Within PBEsol+DMFT, NbPt₄Se₈Te₂ (P3m1) is found to have a linear specific heat coefficient γ of 14.85 mJ/(mol K²).
NiB (Pnma) was studied in r²SCAN, where its heat capacity Cv at 50 K equals 3.8 J/(mol K), its heat capacity Cv at 100 K equals 14.2 J/(mol K), its heat capacity Cv at 200 K equals 28.8 J/(mol K), its heat capacity Cv at 298 K equals 37.0 J/(mol K), its heat capacity Cv at 600 K equals 45.8 J/(mol K) and its heat capacity Cv at 1000 K equals 48.4 J/(mol K). In the lab, NiB (Cmcm) shows a heat capacity of 34.63 J/(mol K) (298.15 K).
Within a learned potential, harmonic, on a structure that the potential relaxed and DFT didn't, Zr₃Co₃₉Ga₃₈ (P4/m) is found to have an ω_upper/ω_lower of the lowest phonon gap (MLIP, 1 if none) of 1.03, a zero-point vibrational energy (ZPVE) from a machine-learning interatomic potential of 34.0 meV per atom and a S_vib (298 K, MLIP) of 2424 J/(mol K).
La₂C₂O (C2/c) was studied in r²SCAN, where its energy above the ground-state hull equals 63 meV per atom, its E_coh equals 6.56 eV atom⁻¹, its density of states at the Fermi level equals 0.30 per eV per atom, its band-structure Sommerfeld coefficient γ_band equals 3.60 mJ/(mol K²) and its theoretical density equals 5.53 g/cm³.
Within r²SCAN, Sc₆InP₂S₃ (C2/m) is found to have an energy above the ground-state hull of 102 meV per atom, an E_coh of 5.18 eV atom⁻¹, a density of states at the Fermi level of 0.34 per eV per atom, a band-structure Sommerfeld coefficient γ_band of 9.5 mJ/(mol K²) and a theoretical density of 3.90 g/cm³.
Hf2MoFe3 (R-3m) was studied in r²SCAN, where its energy above the ground-state hull equals 87 meV per atom, its E_coh equals 5.54 eV atom⁻¹, its density of states at the Fermi level equals 0.67 per eV per atom, its band-structure Sommerfeld coefficient γ_band equals 9.54 mJ/(mol K²), its theoretical density equals 11.21 g/cm³ and its ΔEf with SOC equals -0.150 eV atom⁻¹.
Within r²SCAN, La₂Ir₂Si₂C (C2/m) is found to have an energy above the ground-state hull of 80 meV per atom, an E_coh of 6.45 eV atom⁻¹, a density of states at the Fermi level of 0.54 per eV per atom, a band-structure Sommerfeld coefficient γ_band of 8.89 mJ/(mol K²), a theoretical density of 9.05 g/cm³ and a ΔEf with SOC of -0.862 eV atom⁻¹.
Within r²SCAN+rVV10, quasi-harmonic to first order, at constant pressure, with the electrons' part, if any, ordered In₀.₇₅Al₀.₂₅N (I4̄2m) is found to have a heat capacity at constant pressure at room temperature (r2SCAN) of 36.8 J/(mol K).
amorphous 57TiO₂·43TeO₂ was studied in r²SCAN+rVV10 (remark: a learned potential made the glass), where its phonon entropy at room temperature equals 2.41 k_B per atom and its vibrational zero-point energy equals 69.2 meV per atom.
La₄AuAsTe₂ (P2/m) was studied in r²SCAN+rVV10, where its energy above the ground-state hull equals 57 meV per atom, its E_coh equals 5.17 eV atom⁻¹, its density of states at the Fermi level equals 0.72 per eV per atom, its band-structure Sommerfeld coefficient γ_band equals 13.52 mJ/(mol K²), its theoretical density equals 7.08 g/cm³ and its ΔEf with SOC equals -1.584 eV atom⁻¹.
Pb₂O₃ (Cmcm) was studied in r²SCAN+rVV10, where its heat capacity Cv at 50 K equals 31.5 J/(mol K), its heat capacity Cv at 100 K equals 57.5 J/(mol K), its heat capacity Cv at 200 K equals 92.5 J/(mol K), its heat capacity Cv at 298 K equals 107.0 J/(mol K), its heat capacity Cv at 600 K equals 120.0 J/(mol K) and its heat capacity Cv at 1000 K equals 123.0 J/(mol K). Experiment gives Pb2O3 (P21/c) a heat capacity of 107.7 J/(mol K) (298.15 K).
Bi₄(P₂Se₆)₃ (P1̄) was studied in r²SCAN+rVV10, harmonic, at constant volume, where its harmonic heat capacity at 298 K by r2SCAN equals 641 J/(mol K).
Sr₂Rh₄PdSb₃ (P4̄m2) was studied in r²SCAN, where its energy above the ground-state hull equals 16 meV per atom, its E_coh equals 4.40 eV atom⁻¹, its density of states at the Fermi level equals 0.79 per eV per atom, its band-structure Sommerfeld coefficient γ_band equals 18.5 mJ/(mol K²), its theoretical density equals 8.29 g/cm³ and its ΔEf with SOC equals -0.686 eV atom⁻¹.
Within r²SCAN, HfRhPtZn (I-4m2) is found to have an energy above the ground-state hull of 1 meV per atom, an E_coh of 5.68 eV atom⁻¹, a density of states at the Fermi level of 0.26 per eV per atom, a band-structure Sommerfeld coefficient γ_band of 2.40 mJ/(mol K²), a theoretical density of 14.47 g/cm³ and a ΔEf with SOC of -0.939 eV atom⁻¹.
Within r²SCAN, MgTiZn₂ (P4/mmm) is found to have an energy above the ground-state hull of 47 meV per atom, an E_coh of 2.51 eV atom⁻¹, a density of states at the Fermi level of 0.34 per eV per atom, a band-structure Sommerfeld coefficient γ_band of 3.24 mJ/(mol K²) and a theoretical density of 5.22 g/cm³.
BaNb3Te3 (P21/m) was studied in r²SCAN+rVV10, where its energy above the ground-state hull equals 0.0 meV per atom, its E_coh equals 5.21 eV atom⁻¹, its density of states at the Fermi level equals 0.35 per eV per atom, its band-structure Sommerfeld coefficient γ_band equals 5.88 mJ/(mol K²), its theoretical density equals 6.87 g/cm³ and its ΔEf with SOC equals -0.911 eV atom⁻¹.
Within r²SCAN+rVV10, Ba3MnS5 (I4/mcm) is found to have a lattice vibrational entropy at 50 K of 49.5 J/(mol K), a lattice vibrational entropy at 100 K of 132.3 J/(mol K), a lattice vibrational entropy at 200 K of 252.9 J/(mol K), a lattice vibrational entropy at 298 K of 333.9 J/(mol K), a lattice vibrational entropy at 600 K of 485.1 J/(mol K) and a lattice vibrational entropy at 1000 K of 598.5 J/(mol K).
WMo₂Cr (P4mm) was studied in r²SCAN, where its energy above the ground-state hull equals 119 meV per atom, its E_coh equals 5.56 eV atom⁻¹, its density of states at the Fermi level equals 0.46 per eV per atom, its band-structure Sommerfeld coefficient γ_band equals 4.40 mJ/(mol K²), its theoretical density equals 12.07 g/cm³ and its ΔEf with SOC equals 0.120 eV atom⁻¹.
Within PBEsol+DMFT, LaFeSi₂ (Cmcm) is found to have a linear specific heat coefficient γ of 6.908 mJ/(mol K²).
CaHfBi₂ (R3̄m) was studied in r²SCAN+rVV10, where its energy above the ground-state hull equals 0.0 meV per atom, its E_coh equals 4.13 eV atom⁻¹, its density of states at the Fermi level equals 0.19 per eV per atom, its band-structure Sommerfeld coefficient γ_band equals 1.76 mJ/(mol K²), its theoretical density equals 9.02 g/cm³ and its ΔEf with SOC equals -0.626 eV atom⁻¹.
Ta2Ni9Ag (P4/mmm) was studied in r²SCAN, where its energy above the ground-state hull equals 71 meV per atom, its E_coh equals 5.21 eV atom⁻¹, its density of states at the Fermi level equals 0.26 per eV per atom, its band-structure Sommerfeld coefficient γ_band equals 7.2 mJ/(mol K²), its theoretical density equals 11.48 g/cm³ and its ΔEf with SOC equals -0.161 eV atom⁻¹.
Within PBEsol+DMFT, RhPtZnCd (Pmmm) is found to have a linear specific heat coefficient γ of 2.552 mJ/(mol K²).
Within PBEsol+DMFT, HfCoNiSi3 (R3m) is found to have a linear specific heat coefficient γ of 4.920 mJ/(mol K²).
TiCo₂As₂ (P3̄m1) (+1.5% uniaxial strain along [1-100], other dimensions held) was studied in PBEsol+DMFT, where its linear specific heat coefficient γ equals 14.735 mJ/(mol K²).
Within PBEsol+DMFT, a (001) slab of RuPt₂ (I4/mmm) (11.7 Å film) is found to have a linear specific heat coefficient γ of 9.747 mJ/(mol K²).
hexagonal La₂O₃ was studied in PBEsol, where its absolute entropy at 298.15 K equals 130.10 J/(mol K). Experimentally, La2O3 (P-3m1) has a standard entropy of 127.3 J/(mol K) (298.15 K, evaluated compilation).
Within r²SCAN, olivine-type Mn₂SiS₄ (Pnma) is found to have a lattice vibrational entropy at 50 K of 16.1 J/(mol K), a lattice vibrational entropy at 100 K of 57.4 J/(mol K), a lattice vibrational entropy at 200 K of 135.1 J/(mol K), a lattice vibrational entropy at 298 K of 193.2 J/(mol K), a lattice vibrational entropy at 600 K of 306.6 J/(mol K) and a lattice vibrational entropy at 1000 K of 394.1 J/(mol K).
Sr₂NiCuSb₂ (P6̄m2) (+2.4% biaxial strain in the (0001) plane) was studied in PBEsol+DMFT, where its linear specific heat coefficient γ equals 32.682 mJ/(mol K²).
Within r²SCAN, NiAuAl (I4mm) is found to have an energy above the ground-state hull of 85 meV per atom, an E_coh of 4.26 eV atom⁻¹, a density of states at the Fermi level of 0.36 per eV per atom, a band-structure Sommerfeld coefficient γ_band of 2.58 mJ/(mol K²), a theoretical density of 11.4 g/cm³ and a ΔEf with SOC of -0.380 eV atom⁻¹.
Within r²SCAN, Cu3PO4 (P-43m) is found to have an energy above the ground-state hull of 172 meV per atom, an E_coh of 4.49 eV atom⁻¹, a density of states at the Fermi level of 0.11 per eV per atom, a band-structure Sommerfeld coefficient γ_band of 2.00 mJ/(mol K²) and a theoretical density of 5.31 g/cm³.
MgTi3N (Pm-3m) was studied in PBEsol+DMFT, where its linear specific heat coefficient γ equals 8.975 mJ/(mol K²).
TiPd2Cu (Pmmn) was studied in r²SCAN, where its energy above the ground-state hull equals 15 meV per atom, its E_coh equals 4.71 eV atom⁻¹, its density of states at the Fermi level equals 0.49 per eV per atom, its band-structure Sommerfeld coefficient γ_band equals 4.60 mJ/(mol K²) and its theoretical density equals 9.54 g/cm³.